First-principles data

| Crystal | Space group | Case | Method | Remark | Result | experimental value |
|---|---|---|---|---|---|---|
| Ta2Rh2Au | P4/mbm | - | DFT (r2SCAN) | - | field gradient Vzz (Ta) 21.3 ×10²¹ V/m²; field gradient's asymmetry (Ta) 0.46; quadrupole coupling size (Ta) 1636 MHz; highest NQR line (Ta) 343 MHz; field gradient Vzz (Rh) 3.80 ×10²¹ V/m²; field gradient's asymmetry (Rh) 0.16 | - |
| CrNbSe₄S | P2₁/m | - | r²SCAN+rVV10 | - | field gradient Vzz (Cr) 1.83 ×10²¹ V/m²; field gradient's asymmetry (Cr) 0.31; quadrupole coupling size (Cr) 6.65 MHz; highest NQR line (Cr) 3.38 MHz; field gradient Vzz (Nb) 2.63 ×10²¹ V/m²; field gradient's asymmetry (Nb) 0.31 | - |
| beta-AgIO₃ | - | - | r²SCAN+rVV10 | - | bulk modulus 44 GPa | - |
| Sc₂InS | R3m | - | DFT-PBEsol | - | density of states within about 0.2 eV of the Fermi level 0.543 states/eV per atom; mean Fermi velocity 3.606 10⁵ m/s | - |
| alpha-BaZn₂As₂ | - | - | PBE0 | - | volume 23.4 Å³ per atom | volume = 23.19 Å³/atom (diffraction) |
| K₄Ge(P₂S₆)₂ | C2/c | - | SCAN | - | calculated least direct gap 2.45 eV | - |
| Sc₆SnSe₅ | C2/m | - | DFT (r2SCAN) | - | plasma frequency 3.98 eV; rms Fermi velocity 5.01 ×10⁵ m/s; resistivity times mean free path 16.5 ×10⁻¹⁶ Ω m²; lowest plasma frequency 3.80 eV; highest plasma frequency 4.23 eV; resistivity times mean free path along best axis 14.9 ×10⁻¹⁶ Ω m² | - |
| Pr₄SmN₅ | I4 | - | r²SCAN shifted to the HSE06 gap | - | refractive index at long wavelengths 3.39; electronic permittivity 11.5; refractive index at 589 nm 2.99; birefringence at long wavelengths 0.509; birefringence at 589 nm 0.295; onset of direct absorption at 1 per μm 0.70 eV | - |
| Rh₃Bi₂S₂ | R3̄m | - | DFT (r2SCAN) | - | formation energy -0.38 eV per atom | - |
| Ni₅SbSe₂ | I4/mmm | - | r²SCAN+rVV10 | - | bulk modulus 58 GPa | - |
| BaCdZnBi₂ | Cmc2₁ | - | MACE-MPA-0 (machine-learned potential) | - | volume 32.7 Å³ per atom | - |
| BaCuIn4 | Cmcm | - | DFT (r2SCAN) | - | colour CIELAB (L*) 87; colour CIELAB (a*) 1; colour CIELAB (b*) 3; colour CIELAB (C*) 3 | - |
| amorphous Si4O5N2 | - | Fe on Si's site, mean over sites | hybrid DFT (HSE06) | this method missed its lab check in oxides; a learned potential made the glass; HSE06 spreads holes too much in silica | vertical level above valence band (charge 0 to -1) 2.19 eV; vertical level below conduction band (charge 0 to -1) 3.26 eV; vertical level above valence band (charge -2 to -1) 3.24 eV; vertical level below conduction band (charge -2 to -1) 2.21 eV | - |
| CuSc₂NpO₈ | C2/m | - | hybrid DFT (HSE06) | - | calculated band gap 1.83 eV | - |
| Na₂HgNiF₇ | Imma | - | r²SCAN+U | - | formation energy -2.27 eV per atom | - |
| GaGeSe (0001) surface | R3̄m | - | r²SCAN+rVV10 | - | surface ionization energy 5.16 eV | - |
| NH4B11O16(OH)2 | C2/c | - | r²SCAN+rVV10 | - | formation energy -2.16 eV per atom | - |
| K₂PtS₂ | Cmc2₁ | - | DFT (r2SCAN) | without LO-TO splitting | highest zone-center phonon 351 cm⁻¹ | - |
| TlIBr₂ | R3̄m | - | r²SCAN+rVV10 | - | electron effective mass 0.58 electron masses | - |
| K₄Hf₅O₁₂ | P3̄m1 | - | DFT (r2SCAN) | - | calculated band gap 3.80 eV | - |
| ordered Hg₀.₅Cd₀.₅O | C2/m | N_O center, in equilibrium with the phases into which the crystal would decompose | r²SCAN with HSE06 band edges | The perfect crystal gains by a distortion that a defect or a carrier set off in another calculation, so it is probably unstable at 0 K, and these numbers are for the undistorted form | formation energy with Fermi level in mid gap 4.30 eV | - |
| SrAsH (110) surface | P2₁/m | 12.6 Å film | HISS | - | surface ionization energy 4.22 eV | - |
| P6̄m2 InSe (0001) covered by P1̄ Bi₄O₇ (010) | - | - | r²SCAN+rVV10 | - | work of separation 0.219 J/m²; shortest distance across 3.45 Å; interface dipole -0.138 eV | - |
| BTe | R3̄m | electrons as charge carriers | r²SCAN + spin-orbit coupling | - | highest power factor over relaxation time (300 K) 39 ×10¹⁰ W/(m K² s); highest power factor over relaxation time (600 K) 91 ×10¹⁰ W/(m K² s); highest power factor over relaxation time (900 K) 150 ×10¹⁰ W/(m K² s) | - |
| NbIr3 | P63/mmc | - | DFT (r2SCAN) | - | states at the Fermi level per eV per atom of its element (Nb 4d) 0.15; states at the Fermi level per eV per atom of its element (Ir 5d) 0.36 | - |
| Cu3Au-type TiPt₃ | - | -1% uniaxial strain along [110] | MEAM (force field) | - | energy relative to the unstrained cell 1.148 meV/atom; uniaxial stress, positive in tension -2.441 GPa | - |
| Tl (0001) on Ca-terminated orthorhombic perovskite-type CaSnO₃ (010) | - | - | r²SCAN+rVV10 | this method failed a lab check: a work of adhesion's change between two substrates | work of separation 0.58 J/m²; work of adhesion (at most twice the metal's surface energy) 0.58 J/m²; contact angle 77 degrees | - |
| NaZnAs | P4/nmm | electrons as charge carriers | r²SCAN + spin-orbit coupling | The undoped crystal's own electrons and holes change the coefficient by 10 μV/K or more up to 10¹⁸ per cm³ at 900 K, and the second set's often at heavier doping and lower temperature too. Those values hang on the gap, and on giving electrons and holes the same relaxation time. r2SCAN usually makes a gap too narrow | highest power factor over relaxation time (with a coefficient of at least 100 microvolt per K, 300 K) 6.9 ×10¹⁰ W/(m K² s); highest power factor over relaxation time (with a coefficient of at least 100 microvolt per K, 600 K) 16 ×10¹⁰ W/(m K² s); highest power factor over relaxation time (with a coefficient of at least 100 microvolt per K, 900 K) 54 ×10¹⁰ W/(m K² s) | - |
| joséite-B (Bi₄Te₂S) | - | gap: HSE06, wavelength: 193, period: 100, width: 30, height: 150 | Meep, on r²SCAN | - | wire-grid extinction ratio at 193 nm 2.6 dB; wire-grid transmittance at 193 nm 15 % | - |
| Zr₃NiAgCuAl₃ | P6̄ | - | EAM (force field) | - | lowest optical phonon at the zone centre (negative if imaginary) 83.21 cm⁻¹ | - |
| CaAg₂ | Imma | +2% biaxial strain in the (001) plane | DFT-PBEsol | doubtful: the k-mesh, or the interpolation on it, may be too coarse | density of states within about 0.2 eV of the Fermi level 0.390 states/eV per atom | - |
| MgRu₂O₈ | P1 | - | r²SCAN+rVV10 | - | elastic constant (C11) 39.4 GPa; elastic constant (C12) 19.0 GPa; elastic constant (C13) 3.3 GPa; elastic constant (C22) 47.9 GPa; elastic constant (C23) 5.9 GPa; elastic constant (C33) 24.4 GPa | - |